Computed values

Crystal  Symmetry  Case  Theory  Remark  Result  experiment
In5N2PAs2(11-20) surface  R3m  3.9 Å film  PBEsol  -  surface ionization energy 5.28 eV  -
Cu2HgSiTe3Se  Cm  -  r2SCAN  -  density 6.38 g/cm³; energy above competing phases 26 meV/atom; cohesive energy 2.97 eV/atom  -
NiAs-type PtSn  -  Pt and Sn on each other's sites, charge: 0  r2SCAN  -  energy to exchange two nearby atoms 3.15 eV  -
Pm-3m TiRu(111) on P63/mmc Na3P(0001)  -  -  r2SCAN+rVV10  -  shortest distance across 2.33 Å; interface dipole 2.77 eV  -
HfFeGe(100) surface  I4/mmm  7.5 Å film  r2SCAN  -  density of states within about 0.2 eV of the Fermi level 0.785 states/eV per atom; spin polarisation near the Fermi level -15.82 %; largest spin moment on one atom 2.657 μB  -
La5Ga4SnSb10  P1  -  r2SCAN+rVV10  -  nearest neighbours (Ga–Ga) 2.54 Å; nearest neighbours (Ga–Sb) 2.65 Å; nearest neighbours (Ga–Sn) 2.72 Å; nearest neighbours (Sb–Sb) 3.10 Å; nearest neighbours (La–Sb) 3.29 Å  -
CaFI/TiNBr bilayer  -  -  r2SCAN+rVV10  -  binding energy 9.76 meV/Å²; spacing 3.71 Å; interface dipole -0.00315 eV  -
gillespite II (BaFeSi4O10)  -  -  r2SCAN+U  -  volume 14.2 Å³ per atom  volume 13.62 Å³/atom (diffraction)
AgGaS2(110)/Ta3N5(001) heterointerface  -  -  r2SCAN+rVV10 with HSE06 band edges  -  valence offset (film less substrate) 0.268 eV; conduction offset (film less substrate) 0.304 eV  -
C16H12FIO2S  P-1  -  r2SCAN+rVV10  -  quadrupole coupling size (I) 1771 MHz; highest NQR line (I) 530 MHz; field gradient Vzz (F) 27.3 ×10²¹ V/m²; field gradient's asymmetry (F) 0.17  -
cubic HfO2(110)/CsS(101) heterointerface, lattice match 2  -  -  r2SCAN+rVV10 with HSE06 band edges  -  valence offset (film less substrate) -0.650 eV; conduction offset (film less substrate) 2.08 eV  -
La3YPt4  P-1  -  r2SCAN  -  electrons per atom (filled shells, Pt 5d) 9.0; band centre from the Fermi level (filled shells, Pt 5d) -3.40 eV  -
RbLuO2  R-3m  missing O atom  HSE06  further charges may be stable  transition level above valence band (+2/+1) 2.48 eV; transition level below conduction band (+2/+1) 2.54 eV; transition level above valence band (+1/0) 3.85 eV; transition level below conduction band (+1/0) 1.17 eV  -
Cu2Zn8Al  C2/m  -  r2SCAN  -  states at the Fermi level per eV per atom of its element (Cu 3d) 0.074; states at the Fermi level per eV per atom of its element (Zn 3d) 0.009; states at the Fermi level per eV per atom of its element (Al 3p) 0.31  -
Pt3O4  Pm-3n  -  r2SCAN  -  field gradient Vzz (O) -16.4 ×10²¹ V/m²; field gradient's asymmetry (O) 0.00; quadrupole coupling size (O) 10.1 MHz; highest NQR line (O) 3.04 MHz  -
Ti3TaC2As2  P3m1  -  r2SCAN  -  absorption of a small sphere in water (400 to 700 nm) 13 μm²/μm³; absorption of a small sphere in water (700 to 1350 nm) 5.5 μm²/μm³  -
Mg4MnTe5  I-4  -  r2SCAN+rVV10  -  electron mass (in the ab plane) 1.5 m_e; electron mass (along c) 2.0 m_e  -
RbY2CuS4  Cmcm  electrons  HSE06 with spin–orbit coupling  -  Seebeck coefficient at 600 K (doping 1e+18 per cm³) -560 μV/K; Seebeck coefficient at 600 K (doping 1e+19 per cm³) -363 μV/K; Seebeck coefficient at 600 K (doping 1e+20 per cm³) -179 μV/K; Seebeck coefficient at 600 K (doping 1e+21 per cm³) -47 μV/K  -
gamma-TiAl  P4/mmm  -3% uniaxial strain along [001], other dimensions held  optB88-vdW  without LO-TO splitting  highest zone-center phonon frequency 329 cm⁻¹  -
Ba2LaCu2NbO8  I4/mcm  -  HSE06  -  calculated least direct gap 3.09 eV  -
(B3P4H16)(BF4)  P1  (011) slab  r2SCAN+rVV10  -  surface energy 0.19 J/m²  -
K2NaInAs2  Ibam  -  HSE06 with spin–orbit coupling  -  undoped Seebeck coefficient with scattering by density of states (900 K) -734 μV/K  -
YbMgGa4  P-6m2  -  r2SCAN  -  plasma energy 3.0 eV; root mean square Fermi speed 0.52 ×10⁶ m/s; states of both spins at Fermi level 0.24 per eV per atom; electron phonon coupling lambda 0.17; transport electron phonon coupling 0.19; phonon energy below which half of the transport coupling lies 14 meV  -
Hf3Fe8Ga  Cm  -  r2SCAN  -  density of states within about 0.4 eV of the Fermi level 0.605 states/eV per atom; spin polarisation near the Fermi level -18.34 %; largest spin moment on one atom 2.421 μB  -
TlEr2Cu3S5  Cmcm  -  r2SCAN  -  elastic constant (C11) 137 GPa; elastic constant (C12) 51.1 GPa; elastic constant (C13) 23.1 GPa; elastic constant (C22) 110 GPa; elastic constant (C23) 35.4 GPa; elastic constant (C33) 123 GPa  -
ErCrO4  I4122  -  r2SCAN+U  -  nearest neighbours (Cr–O) 1.69 Å; nearest neighbours (Er–O) 2.27 Å  -
IrPtB  Fdd2  -  r2SCAN  -  unscreened plasma energy of free electrons 3.93 eV; least unscreened plasma energy over polarisations 2.75 eV; plasmonic quality −ε1/ε2 at 633 nm 0.06; sunlight absorbed by an opaque piece 40 %; daylight through a 10 nm film 25 %; width of hyperbolic range 0.00 eV  -
Ba2LuSbO6  Fm-3m  holes  r2SCAN with spin–orbit coupling  -  Seebeck coefficient at 900 K (doping 1e+18 per cm³) 894 μV/K; Seebeck coefficient at 900 K (doping 1e+19 per cm³) 696 μV/K; Seebeck coefficient at 900 K (doping 1e+20 per cm³) 497 μV/K; Seebeck coefficient at 900 K (doping 1e+21 per cm³) 299 μV/K  -
Y5AgS8  I-4  -  r2SCAN  -  nearest neighbours (Y–S) 2.72 Å; nearest neighbours (Ag–S) 2.75 Å  -
CeBiO2Cl2  P4mm  -  HSE06  -  sizes of the largest moments within atomic spheres (Ce) 0.94 μB  -
Ni2In-type MnPtGa(10-10) surface  -  PtGa termination above PtGa  r2SCAN  -  work function 4.45 eV  -
Mg2VN3  Cmc21  Mg self-interstitial  r2SCAN with HSE06 band edges  further charges may be stable  zero phonon line (hole capture at charge +1) 2.10 eV; relaxation energy (hole capture at charge +1) 0.38 eV; mean phonon energy (hole capture at charge +1) 90 meV; lower bound on the Huang Rhys factor (hole capture at charge +1) 4.2; classical barrier to nonradiative capture (hole capture at charge +1) 1.92 eV; emission peak if radiative (hole capture at charge +1) 1.72 eV  -